ilmenite CdTiO3 (space group R-3) by DD-r²SCANH with spin-orbit coupling -> calculated bandgap 5.2 eV [measured: CdTiO3 (R-3): band gap 3.98 eV (film, 125.07 nm, UV-Vis transmission)]
Cs3FeS3 (space group P-62m, hexagonal) by r²SCAN -> formation energy -1.1 eV atom⁻¹
Al3As2P (space group I-4m2, tetragonal) by GGA-PBEsol -> lowest ω_opt(Γ) (< 0 if imaginary) 88.47 cm-1, lattice thermal conductivity (κxx + κyy + κzz)/3 at room temperature 44.14 W/(m·K), κ_lat ⊥ c at room temperature 48.64 W/(m·K), mean κ_lat of the monoisotopic crystal at room temperature 44.14 W/(m·K)
CHfNZr (space group P4/mmm, tetragonal) by r²SCAN -> second-order elastic constant C13 108.8 GPa, second-order elastic constant C33 565.9 GPa, second-order elastic constant C44 183.2 GPa, direction-averaged Drude plasma frequency 6.346 eV, ωp (basal plane) 6.211 eV, intraband plasma energy for polarisation parallel to the c axis 6.609 eV
hcp Ag (space group P6_3/mmc, hexagonal), at 4.5 gigapascals by PET-OMat-S (machine-learned potential) -> lowest ω_opt(Γ) (< 0 if imaginary) 72.06 cm-1
AlCoNiTa (space group P4mm, tetragonal) by r²SCAN -> lowest ω_opt(Γ) (< 0 if imaginary) 141.5 cm-1, phonon contribution to the basal-plane electrical resistivity at room temperature 16.85 μΩ-cm, phonon-limited resistivity along the c axis at room temperature 20.25 μΩ-cm, EPC constant λ 0.339, electron mean free path λ (300 K) 7.691 nm
CCsNO (space group Ima2, orthorhombic) by r²SCAN -> V/N 21 Å3/atom
BiScSe3 (space group Pnma) by GGA-PBE -> crystallographic density Dx 6.48 g cm⁻³, energy of cohesion 3.87 eV atom⁻¹
CaH6O13S3 (space group R3c, rhombohedral) by r²SCAN+rVV10 -> formation energy -1.5 eV atom⁻¹
Al2O13Si5 (space group C2, monoclinic) by HSE -> calculated min. direct gap 6.15 eV
CrB-type CaSi by PBEsol with the coupling to phonons -> Sommerfeld coefficient 2.62 mJ/(mol K²)
Mg2Si (space group Fm-3m, cubic), +3% axial strain along [001] at fixed cross-section by GGA-PBE -> calculated minimum direct band gap 1.601 eV [measured: unstrained Mg2Si (Fm-3m): smallest direct gap 2.17 eV]